| Element | Ionization energy (eV) |
|---|---|
| francium | 4.07 |
| radium | 5.28 |